Calculated properties

## tetragonal Mg2HfRh4Sn intermetallic (space group P4/mmm, #123)
r2SCAN results
calculated band gap with SOC: 0.00 eV

## cubic PbVO3 (space group Pm-3m)
LDA results
net magnetic moment μ: 0.1 μ_B/atom

## tetragonal mercury gold oxide (HgAu2O4) (space group I4_1/a, #88)
HSE06 results
calculated lowest direct bandgap: 2.12 eV
calculated band gap with SOC: 2.09 eV
calculated minimum direct band gap with spin-orbit coupling: 2.09 eV

## tetragonal lanthanum copper oxide (La2Cu2O5) (space group P4_2/m, #84)
r2SCAN results
E(VB) − E(VB−1) in the spin channel of the valence-band maximum: 0.18 eV

## monoclinic Be1 Na2 O4 Si1 (space group P2_1/c, #14), H_i defect, under the most favorable growth conditions for the defect
r2SCAN with HSE06 band edges results
E_form (E_F at midgap): 1.48 eV

## trigonal titanium tungsten aluminum carbide (Ti3W3Al2C4) (space group P-3m1, #164)
PET-MAD-S 1.6 (machine-learned potential) results
C44: 146.6 GPa
Voigt-Reuss-Hill Poisson ratio ν_VRH: 0.225
polycrystalline P-wave velocity: 6.370 km s⁻¹
polycrystalline transverse sound velocity: 3.793 km s⁻¹
θ_D from elastic constants: 537.9 K

## Ba2AlTeO6 (space group R-3m)
r2SCAN results
occupation n_5p per Te atom: 1.4
DOS-weighted average of E − E_VBM over occupied Te 5p states: -6.57 eV
occupation n_2p per O atom: 5.1
DOS-weighted average of E − E_VBM over occupied O 2p states: -3.59 eV

## orthorhombic indium sulfide (InS) (space group Pnnm, #58)
HSE06 results
remark: doubtful: the result may owe much to the strain of another method's geometry
calculated VBM–CBM gap: 2.2 eV
observed: band gap = 2.11 eV (orthorhombic, single crystal, 10 K, optical absorption)

## monoclinic Cl3 Fr2 I2 Na3 (space group Cm, #8)
HSE06 results
conduction-band effective mass: 0.35 m0

## Pm-3m ScAl3(111) on Pna21 MgGeN2(010)
r2SCAN+rVV10 with HSE06 band edges results
remark: this method failed a lab check: a barrier's change between two metals on one substrate
n-type SBH: 1.43 eV
p-type SBH: 2.74 eV

## AlTi4N3(0001)/MgAl2Se4(0001)
r2SCAN+rVV10 results
remark: this method failed a lab check: work of separation
work of separation: 1.51 J/m2

## NaVS2 (space group R3m), (0001) surface, ending in half a plane of Na over S
r2SCAN results
workfunction: 1.4 eV

## monoclinic As1 Cl2 Pr3 S5 (space group Cc, #9)
r2SCAN results
NN As–S separation: 2.27 Å
NN Pr–S separation: 2.81 Å
NN Pr–Cl separation: 2.88 Å

## tetragonal F1 P1 Sr1 Zn1 (space group P4/nmm, #129), at 600 kelvin
r2SCAN results
median mean free path of heat-carrying phonons: 15 nm
median v_g of heat-carrying phonons: 2.5 km s⁻¹
median lifetime of heat-carrying phonons: 4.6 ps

## TlBiPa2O8 (space group I-4)
r2SCAN results
ΔE(VB1–VB2): 1.13 eV

## cubic NbAgCu4 intermetallic (space group F-43m, #216)
HSE06 results
mean atomic volume: 14 Å³ per atom

## orthorhombic LiIr3 intermetallic (space group Imm2, #44)
r2SCAN results
bare plasma frequency ω_pl: 6.21 eV
Fermi velocity v_F (rms): 5.61 ×10⁵ m/s
bulk resistivity × electron mean free path: 7.73 ×10⁻¹⁶ Ω m²
ω_p,min: 4.78 eV
maximum Drude plasma frequency: 7.77 eV
ρ_0λ along the best axis: 5.52 ×10⁻¹⁶ Ω m²

## monoclinic C10H15NO2S (space group P2_1, #4)
r2SCAN+rVV10 results
m_h* (6° from c*): 3.0 m0
hole eff. mass (6° from a): 16 m0
m_h* (∥ b): 23 m0

## cubic boron nitride (100)/lanthanum fluoride selenide (10-10)
r2SCAN+rVV10 results
work of separation: 1.37 J/m2
shortest nearest-neighbor distance across the interface: 1.45 Å
potential step due to the interface dipole: 2.35 eV

## tetragonal Sr2Au4AlSn3 intermetallic (space group P-4m2, #115), Sn-119 Moessbauer spectrometry
r2SCAN results
site-averaged isomer shift δ_IS (CaSnO3 or SnO2 reference): 1.83 mm/s

## orthorhombic yttrium palladium phosphide (YPd5P2) (space group Immm, #71)
r2SCAN results
ε_1 at 633 nm: -3.1
imaginary relative permittivity (2nk) at 633 nm: 14

## orthorhombic As1 Ge1 Ir2 (space group Pmc2_1, #26), Ir-193 Moessbauer spectrometry
r2SCAN results
site-averaged isomer shift δ_IS (rel. to Ir metal): -1.00 mm/s

## hexagonal HfPdIn intermetallic (space group P-62c, #190)
r2SCAN results
remark: metallic, and in good metals electrons carry most of the heat
Pugh ratio (K/G): 2.19
speed of sound (longitudinal): 4.43 km s⁻¹
S-wave velocity V_S: 2.36 km s⁻¹
average sound velocity: 2.64 km s⁻¹
characteristic Debye temperature Θ: 294 K
glass limit of κ_lat: 0.71 W m⁻¹ K⁻¹

## triclinic C26H38N6S2 (space group P-1, #2)
r2SCAN+rVV10 results
average volume of carbon atoms by Bader partitioning: 9.2 Å^3
average volume of hydrogen atoms by Bader partitioning: 6.2 Å^3
average volume of nitrogen atoms by Bader partitioning: 12.1 Å^3
average volume of sulfur atoms by Bader partitioning: 32.1 Å^3

## orthorhombic zinc tin oxide (ZnSn2O5) (space group Cmcm, #63), Fe_Sn defect
r2SCAN with HSE06 band edges results
remark: further charges may be stable
(+/0) donor level above the valence band: 0.92 eV
(+/0) donor level below the conduction band: 1.82 eV
(0/−) acceptor level above the valence band: 1.64 eV
(0/−) acceptor level below the conduction band: 1.10 eV

## a-Ge5Se16Te79
r2SCAN+rVV10 results
remark: a learned potential made the glass
specific mass: 5.46 g/cm3

## hexagonal CaPd2Ga3 intermetallic (space group P6/mmm, #191)
r2SCAN results
ε″ (interband, 0.5 eV): 90
ε″ (interband, 0.75 eV): 64
ε″ (interband, 1 eV): 52
ε″ (interband, 1.25 eV): 29
ε″ (interband, 1.5 eV): 23
ε″ (interband, 2 eV): 12

## monoclinic C6H15Cl3N3Sc (space group P2_1/m, #11)
r2SCAN+rVV10 results
E above hull: 160 meV atom⁻¹
cohesive energy E_c: 4.19 eV/atom
volumetric mass density: 1.52 g/cm3

## rhombohedral Y4Ag2AuGa intermetallic (space group R-3m, #166)
r2SCAN results
volume-specific absorption cross-section σ_abs/V of a small sphere in H₂O (400–700 nm): 20 μm²/μm³
volume-specific absorption cross-section σ_abs/V of a small sphere in H₂O (700–1350 nm): 9.2 μm²/μm³

## triclinic Cr1 F6 Si1 (space group P-1, #2)
r2SCAN+U results
avg. Bader charge (Cr): 1.67 e
avg. Bader charge (Si): 3.42 e
avg. Bader charge (F): -0.85 e

## Hf3Ge2 (space group P4/mbm)
r2SCAN results
N(E_F) with SOC: 0.60 per eV per atom

## tetragonal calcium iridium silicide (CaIr4Si2) (space group P4_2/mnm, #136), (001) slab, thickness t = 9.6 Å
WC results
remark: doubtful: it includes the strain energy of another functional's geometry
surface energy per unit area: 2.3 J/m2